Compound & Symmetry & System & experiment & Method & Remark & Result \\
\hline
defect chalcopyrite CdGa2Se4 & I-4 & - & electronic permittivity = 6.7 (in the basal plane) & r²SCAN and r²SCAN+rVV10 & - & high-frequency dielectric constant 6.62; ionic dielectric constant ε_ion 3.17; index of refraction (n) 2.57; birefringence Δn 0.006; optical reflectivity at photon energies below Eg 0.194; clamped-ion polarisability 27.8 Å³ per formula unit \\
Sr2MgGa3 & Fmmm & - & - & DFT-r2SCAN & - & interband part of Im ε(ω) at a photon energy of 0.5 eV 62; interband part of Im ε(ω) at a photon energy of 0.75 eV 48; interband part of Im ε(ω) at a photon energy of 1 eV 25; interband part of Im ε(ω) at a photon energy of 1.25 eV 22; interband part of Im ε(ω) at a photon energy of 1.5 eV 21; interband part of Im ε(ω) at a photon energy of 2 eV 18 \\
trigonal TlBiMnCl6 & P-31c & - & - & r²SCAN+U+rVV10 & - & distance between the nearest manganese and chlorine atoms 2.55 Å; distance between the nearest bismuth and chlorine atoms 2.72 Å; distance between the nearest thallium and chlorine atoms 3.15 Å \\
trigonal EuZn2As2 & P-3m1 & - & - & DFT-r2SCAN & - & F_vib including zero-point energy at 50 K 24 meV per atom; F_vib including zero-point energy at 100 K 19 meV per atom; F_vib including zero-point energy at 200 K -5 meV per atom; F_vib including zero-point energy at 298 K -40 meV per atom; F_vib including zero-point energy at 600 K -191 meV per atom; F_vib including zero-point energy at 1000 K -451 meV per atom \\
CsInBr2 & C2/c & - & - & PET-OMat-S (machine-learned potential) & doubtful: it relaxed to a cell whose proportions differ from the given one's by over 8% & lowest Γ-point phonon frequency excluding acoustic modes (imaginary reported as negative) 24.40 1/cm \\
monoclinic Y4Pt2O & P2_1/m & - & - & DFT-r2SCAN & - & formation energy -1.68 eV atom⁻¹ \\
trigonal Bi4In2S9 & P-3c1 & - & - & r²SCAN+rVV10 & - & basal-plane hole effective mass 1.0 m_e; effective mass of holes in the c direction 0.48 m_e \\
orthorhombic SrSnSeS & Pmm2 & - & - & r²SCAN + spin-orbit coupling & The undoped crystal's own electrons and holes change the coefficient by 10 μV/K or more up to 10¹⁸ per cm³ at 600 K and up to 10¹⁹ at 900 K, and the second set's often at heavier doping and lower temperature too. Those values hang on the gap, and on giving electrons and holes the same relaxation time. r2SCAN usually makes a gap too narrow. HSE06 gives these bands a gap of 0.47 eV & intrinsic Seebeck coefficient at 300 K 133 uV/K; intrinsic Seebeck coefficient at 600 K 100 uV/K; intrinsic Seebeck coefficient at 900 K 87 uV/K \\
rhombohedral NiRhAl2 & R3m & - & - & DFT-r2SCAN & - & formation energy -0.28 eV atom⁻¹ \\
triclinic CoFeF6 & P-1 & - & - & r²SCAN+U & - & valence band effective density of states Nv at 300 K 6.5e+20 cm⁻³; spacing between the uppermost valence band and the next one of like spin 0.32 eV; energy offset to the valence-band maximum of the other spin channel 0.41 eV \\
cubic UFe4Al & F-43m & - & - & MACE-MPA-0 (machine-learned potential) & - & B0 135 GPa \\
tetragonal Hf2FeB2 & P4/mbm & - & - & DFT-r2SCAN & - & principal component of the electric field gradient at the boron site 0.31 ×10²¹ V/m²; EFG asymmetry parameter η at the B site 0.72; absolute value of eQV_zz/h at the boron nucleus 0.302 MHz; B NQR frequency ν_NQR (highest line) 0.164 MHz \\
triclinic bismuth nickel oxide & - & neutral O vacancy, O-rich chemical potentials, position 2i, (x, y, z) = (0.14, 0.97, 0.75) & - & r²SCAN+U & - & defect formation energy 1.29 eV \\
tetragonal KBaCa3Co8GaGe7 & I4mm & - & - & r²SCAN+rVV10 & - & formation energy -0.32 eV atom⁻¹ \\
trigonal DyAl3Cl12 & P3_112 & Cl vacancy, 6c position, (x, y, z) = (0.01, 0.18, 0.51), growth chemical potentials minimizing the defect's E_form & - & r²SCAN+rVV10 with HSE06 band edges & - & defect formation energy E^f for a mid-gap Fermi level 0.95 eV \\
orthorhombic CaPdP2O7 (0 0 1) surface & Imma & half a plane of Pd termination above 2 O, from the bulk band edges & - & DFT-r2SCAN & - & surface IP 6.19 eV \\
monoclinic NaOsCl5 & C2/c & 189Os nuclear gamma resonance (NGR) spectrum & - & r²SCAN+rVV10 & - & Os isomer shift relative to a ¹⁸⁹Ir source 1.00 mm/s \\
monoclinic Tl3Tb2DyTe6 & C2/m & - & - & r²SCAN+rVV10 & - & out-of-plane hole effective mass (⊥ ab) 0.16 m_e; hole effective mass along the a axis 0.27 m_e; hole effective mass along the b axis 0.27 m_e \\
BaSrAl4 & F-43m & - & - & DFT-r2SCAN & - & atomic volume 24.6 Å^3/atom \\
beta-sodium metagallate & - & - & - & ensemble Monte Carlo (on r²SCAN's valleys corrected by HSE06) & - & electron mobility parallel to the electric field (Monte Carlo) 140 cm²/Vs; electron ⟨E⟩ at 300 kV/cm 0.094 eV; average electron transit velocity for the first 50 nm traveled in a 300 kV/cm field 1.47 10⁷ cm/s; drift velocity of electrons in an electric field of 300 kV/cm 1.53 10⁷ cm/s \\
orthorhombic RhAsTe & Pca2_1 & - & - & DFT-r2SCAN & - & average Bader volume per Rh atom 17.2 Å³; average Bader volume per As atom 18.8 Å³; average Bader volume per Te atom 23.8 Å³ \\
triclinic C12H11FO4S & P-1 & - & - & r²SCAN+rVV10 & - & principal component of the electric field gradient at the sulfur site -20.1 ×10²¹ V/m²; EFG asymmetry parameter η at the S site 0.23; absolute value of eQV_zz/h at the sulfur nucleus 33.7 MHz; S NQR frequency ν_NQR (highest line) 17.0 MHz; principal component of the electric field gradient at the fluorine site 27.5 ×10²¹ V/m²; EFG asymmetry parameter η at the F site 0.16 \\
cubic Cu7Ga & Fm-3m & - & - & DFT-r2SCAN & - & Cu 3d projected DOS at the Fermi level (states/eV per Cu atom) 0.090; Ga 4s projected DOS at the Fermi level (states/eV per Ga atom) 0.066; Ga 4p projected DOS at the Fermi level (states/eV per Ga atom) 0.42 \\
β-silver bismuth diselenide & - & - & - & HSE06 + spin-orbit coupling & - & undoped electrical conductivity over relaxation time at 300 K 0.0018 ×10¹⁸ per Ω m s; undoped electrical conductivity over relaxation time at 600 K 0.24 ×10¹⁸ per Ω m s; undoped electrical conductivity over relaxation time at 900 K 1.6 ×10¹⁸ per Ω m s \\
silicon-boron-nitrogen-hydrogen glass (52 at.% Si, 7 at.% B, 23 at.% N and 18 at.% H, ρ = 2.011 g/cm³) & - & - & - & r²SCAN+rVV10 & a learned potential made the glass; this method failed its lab check; its conductivities tend to be low & harmonic (Allen-Feldman) thermal conductivity at 600 K 0.677 W/m-K \\
K3MgP & P4/nmm & - & - & DFT-r2SCAN & - & density 1.33 g/cm3; energy relative to competing phases 46 meV per atom; cohesive energy per atom 1.97 eV atom⁻¹; density of states at the Fermi level 0.26 per eV per atom \\
monoclinic Ge2H12B2N2 & P2_1/c & pressurized to 4 GPa & - & DFT (LDA) & - & electron effective mass m* 0.55 m_e \\
hexagonal lead(II) telluride (PbTe) & P6_3/mmc & under uniaxial strain of +1.6% in the [11-20] direction & unstrained PbTe (rocksalt, Fm-3m): highest zone-centre phonon = 31.46 cm⁻¹ (296 K, inelastic neutron scattering) & GFN1-xTB (tight binding) & without LO-TO splitting & highest phonon wavenumber at q = 0 (without LO–TO splitting) 161 1/cm \\
galena (PbS) & Fm-3m & - & highest zone-centre phonon = 65.04 cm⁻¹ (300 K, zone-centre TO phonon) & DFT-PBE & without LO-TO splitting & highest phonon wavenumber at q = 0 (without LO–TO splitting) 42 1/cm \\
tetragonal Mg6HgO7 & I4/mmm & - & - & v2-sregTM & - & calculated bandgap energy 0.00 eV \\
Mn5Pd4Ga3 & P4/mmm & - & - & DFT-r2SCAN & - & largest local moment 4.02 μ_B; Js 0.14 T; abs((N_↑ − N_↓)/(N_↑ + N_↓)) at EF 26 %; min(E_non-FM) − EFM -39 meV per magnetic atom \\
Ag2In2Te3S & C2 & - & - & DFT-r2SCAN & - & Frohlich parameter (hole) 0.40; dimensionless Fröhlich coupling strength for conduction electrons 0.20 \\